First-principles data

[DFT (r2SCAN)] YCoH₄ (space group Cmcm): calculated density = 5.12 g/cc, energy above the lowest-energy combination of other phases = -35 meV per atom, cohesive energy E_c = 3.56 eV per atom
[DFT (r2SCAN)] Mn₃NiPt₂Sb₃ (space group Imm2): calculated density = 9.50 g/cc, energy above the lowest-energy combination of other phases = 8 meV per atom, cohesive energy E_c = 4.23 eV per atom, Fermi-level density of states = 0.29 per eV per atom
[PBE0] CsNbF₆ (space group P3m1): calculated E_gap = 8.63 eV
[PBEsol+D3(BJ)] K₃OI (space group Pm3̄m), under an applied pressure of 2 GPa: directional harmonic mean hole mass ⟨1/m_h*⟩⁻¹ = 1.113 m₀
[DFT (r2SCAN)] marcasite-type RuP₂ (space group Pnnm): mean atomic volume = 14.6 Å³/atom; vs lab value: volume 14.42 Å³/atom (diffraction)
[DFT (r2SCAN)] Fe₄HfN₅ (space group I4̄): net spin moment = 0.00 μB per atom
[DFT (PBEsol)] NaI (space group Fm3̄m): longitudinal sound velocity v_l (polycrystalline) = 2.783 km s⁻¹, speed of sound (shear waves, polycrystal) = 1.555 km s⁻¹, Debye temperature (elastic) = 160.9 K; vs lab value: longitudinal speed of sound 2.731 km/s (NaCl structure, polycrystal, derived from elastic constants and density, VRH average), transverse speed of sound 1.518 km/s (NaCl structure, polycrystal, derived from elastic constants and density, VRH average), Debye temperature 164 K (rocksalt, calorimetric, low-temperature limit)
[DFT (r2SCAN)] YScInN3 (space group I4mm) (remark: doubtful): average electron effective mass = 0.33 m₀
[PBEsol+DMFT at 600 K, paramagnetic] SrMn₂O₄ (space group Ama2), double counting: following, kelvin: 600: calculated paramagnetic-phase band gap from dynamical mean-field theory = 1.8 eV, largest long-lived local moment of the paramagnet along a single axis from dynamical mean-field theory = 3.9 μB, largest unscreened (instantaneous) local moment along one axis within DMFT = 3.98 μB
[DFT (r2SCAN)] LuRuO₄ (space group P2/c): maximum local magnetic moment = 1.36 μB, magnetization = 0.00 T, ferromagnetic stabilization energy relative to the lowest competing magnetic order = -158 meV per magnetic atom
[DFT (PBEsol)] rhombohedral Al4C3 (space group R-3m), +1% biaxial strain in the (0001) plane: bulk modulus = 155 GPa; vs lab value: unstrained Al4C3 (R-3m): bulk modulus 233 GPa
[DFT (r2SCAN)] NiHfS2 (space group P21/m): calculated density = 7.41 g/cc, cohesive energy E_c = 5.52 eV per atom
[r²SCAN+rVV10] ZrGe₂N₄ (space group R3̄m): calculated density = 5.80 g/cc, energy above the lowest-energy combination of other phases = 100 meV per atom, cohesive energy E_c = 5.43 eV per atom
[r²SCAN+rVV10] CsNa₂Cu₂Cl₇ (space group P2/c): maximum local magnetic moment = 0.52 μB, magnetization = 0.00 T
[r²SCAN+rVV10] K2TiTe2Se (space group Cmc21): calculated density = 3.62 g/cc, cohesive energy E_c = 3.58 eV per atom
[DFT (r2SCAN)] Mg3NiPt2Sn3 (space group P3m1): volume-normalized absorption cross-section of a small spherical particle in water, averaged over λ = 400–700 nm = 25.6 μm² per μm³
[DFT (PBE)] cubic GaSb, -1.2% (001) biaxial strain: mean atomic volume = 29.6 Å³/atom
[DFT (PBE)] FeRh₃N (space group P4/mmm): calculated density = 10.05 g/cc, energy above the lowest-energy combination of other phases = 248 meV per atom, cohesive energy E_c = 5.28 eV per atom, Fermi-level density of states = 1.21 per eV per atom
[r²SCAN+rVV10, for the best-conducting or the mean polarisation] NaCuTe2 (space group P4/nmm): lowest plasmon energy for the most conductive or the average polarisation = 2.77 eV
[DFT (r2SCAN)] HfZr3Al2C2 (space group P3m1): lowest ω_opt(Γ) (< 0 if imaginary) = 64.65 cm-1
[DFT (PBE)] MoNiAs2 (space group P21/m): ΔE_f = -0.25 eV per atom
[DFT (PBEsol)] antifluorite Li₂Te (space group Fm3̄m): bulk modulus = 27 GPa
[r²SCAN+rVV10] HgSnSe2 (space group R-3m): ΔE_f = -0.29 eV per atom
[MACE-MPA-0 (machine-learned potential)] In₃GaSe₄ (space group I4̄2m): mean atomic volume = 28.3 Å³/atom
[r²SCAN+rVV10] NbSe2I2 (space group C2/m): ΔE_f = -0.68 eV per atom
[PET-OMAD-S (machine-learned potential)] ferroelectric LiTaO₃ (space group R3c): C44 = 96.62 GPa, ν (Hill average) = 0.217, longitudinal sound velocity v_l (polycrystalline) = 5.749 km s⁻¹, speed of sound (shear waves, polycrystal) = 3.457 km s⁻¹, Debye temperature (elastic) = 520.0 K; vs lab value: C44 95.21 GPa (296 K, ultrasonic velocities), Poisson's ratio 0.207 (trigonal, 298 K, Hill average of measured adiabatic single-crystal elastic constants), longitudinal speed of sound 6.19 km/s (acoustic velocity for backward Brillouin scattering), transverse speed of sound 3.514 km/s (trigonal, 298 K, Hill average of measured adiabatic single-crystal elastic constants), Debye temperature 452 K (single crystal, diffraction)
[DFT (PBEsol)] antiperovskite Ti₃InN: calculated density = 6.326 g/cc, average nearest-neighbour interatomic distance = 2.247 Å, lattice constant a = 4.151 Å, average nearest-neighbor distance at the 2-coordinate Ti site = 2.075 Å; vs lab value: density 6.15 g/cm³ (cubic, X-ray density), a = 4.19 Å (perovskite)
[a calculation of effective masses (r²SCAN on HSE06's structure, without spin-orbit coupling)] Ba₂HgWO₆ (space group Fm3̄m): m_h* along the lightest direction = 0.64 m₀, m_h* along the heaviest direction = 0.64 m₀, separation ΔE between the top valence band and the next lower band at the hole band edge = 0.00 eV, smallest splitting between the lowest and next conduction bands near the conduction band minimum = 0.32 eV, smallest energy separation to the next band among states near the valence band maximum = 0.00 eV
[DFT (r2SCAN)] H₂Si₂O₃ (space group Fdd2): calculated density = 1.74 g/cc, energy above the lowest-energy combination of other phases = 36 meV per atom, cohesive energy E_c = 5.13 eV per atom; vs lab value: H2Si2O3 (R-3): density 1.88 g/cm³ (293 K)
[DFT (PBE)] CaMgF₄ (space group Cmmm), (010) facet, film thickness 14.3 Å: surface IP = 8.26 eV
[DFT (r2SCAN)] AcThB2C2 (space group P2/m): calculated density = 8.30 g/cc, energy above the lowest-energy combination of other phases = 63 meV per atom, cohesive energy E_c = 6.59 eV per atom, Fermi-level density of states = 0.37 per eV per atom
[PET-OMat-S (machine-learned potential)] potarite (PdHg) (space group P4/mmm), +1.5% (001) biaxial strain: lowest ω_opt(Γ) (< 0 if imaginary) = 115.3 cm-1